At the HISS+SOC level, AlAsGa6Sb6 (Imm2, No. 44) shows a calculated min. direct gap of 1.179 eV and a directionally averaged hole effective mass (harmonic mean) of 0.122 m₀.
In the lab, MgZn3Te4 (alloy, F-43m) shows a band gap of 2.4 eV (UV-vis-NIR transmittance). According to HSE06, MgZn3Te4 (P-43m) has a calculated min. direct gap of 2.266 eV, a directionally averaged hole effective mass (harmonic mean) of 0.274 m₀, a Voigt–Reuss–Hill shear modulus of 20.42 GPa, an E_Hill of 53.13 GPa, an elastic constant C11 of 62.45 GPa and an elastic constant C12 of 35.55 GPa.
According to GW (G0W0 from PBE), Pb2AgCuS2F2 (P-4m2) has a calculated min. direct gap of 1.872 eV and an optical transition energy (median) of 4.902 eV.
According to r²SCAN+D4, RbO4Cl (P42/nmc) has a calculated min. direct gap of 6.287 eV.
Experiment gives unstrained MgO (rock-salt, Fm-3m) a band gap of 7.8 eV (approximate). According to PBEsol, MgO (P42/mnm, No. 136) (-1.5% strain along [110], no Poisson relaxation) has a calculated min. direct gap of 3.422 eV.
At the r²SCANh level, Cu2ZnSiSe2Te2 (Fmm2) shows a calculated min. direct gap of 1.004 eV.
At the PBEsol level, AsGaNa (C2/m, No. 12) (under 6 GPa) shows a calculated min. direct gap of 0.741 eV.
Measurements on O3U (P21) find a band gap of 2.17 eV (experimental value quoted from Idriss). According to HSE06, alpha-O3U (P-3m1, No. 164) has a calculated min. direct gap of 3.412 eV.
According to r2SCAN, HgAlSI (P3m1) has a calculated min. direct gap of 1.118 eV.
Experiment gives unstrained HfO2 (monoclinic, P21/c) a smallest direct gap of 5.61 eV (powder, 300 K, diffuse reflectance). According to rMGGAC, cotunnite HfO2 (-3% uniaxial strain parallel to [010]) has a calculated min. direct gap of 3.676 eV.
At the evGW0@PBEsol level, Al2CdTe4 (P-42m, No. 111) shows a calculated min. direct gap of 2.433 eV.
According to HSE06, BrCl4ITl2Zr (Cm, No. 8) (under biaxial strain of +4.5% in the (001) plane, other dimensions fixed) has a calculated min. direct gap of 3.705 eV.